Computed values

Crystal & Symmetry & System & Functional & Remark & Result & experiment \\
\hline
Au$_5$Ni intermetallic & P4/mmm & - & EAM (force field) & - & lowest zone-centre optic mode frequency (negative when imaginary) 43.66 1/cm & - \\
δ′-NbN & P63/mmc & - & PBEsol & - & lowest zone-centre optic mode frequency (negative when imaginary) 178.3 1/cm; basal-plane resistivity due to electron-phonon scattering at 300 K 15.86 μΩ cm; phonon-limited resistivity along the c axis at 300 K 12.72 μΩ cm; EPC constant λ 0.186; electronic mean free path at T = 300 K 15.44 nm & NbN (Fm-3m): electron–phonon coupling constant 0.906 (by McMillan's formula); NbN (phase not stated): resistivity 58 μΩ cm, resistivity 78 μΩ cm \\
wolframite-type nickel molybdate & - & under biaxial strain of -1% in the (010) plane & PBEsol & not the ground state & lowest zone-centre optic mode frequency (negative when imaginary) 116.4 1/cm & - \\
Na$_2$LiGaI$_4$ (sodium lithium gallium iodide) & I4/mmm & - & PBEsol & - & lowest zone-centre optic mode frequency (negative when imaginary) -50.47 1/cm & - \\